DFT results

NiMnTaTi [F-43m]
functional: HSE06
theoretical energy band gap: 0.00 eV

HgZnGe2P3As [P1]
functional: HSE12
theoretical energy band gap: 1.64 eV

NbHf4N5 [I4/m]
functional: HSE06
theoretical energy band gap: 0.00 eV

NaBiTi2O6 [Pmm2]
functional: SCAN
theoretical energy band gap: 3.25 eV
observed: Bi0.5Na0.5TiO3 (rhombohedral perovskite, R3c): band gap = 3.3 eV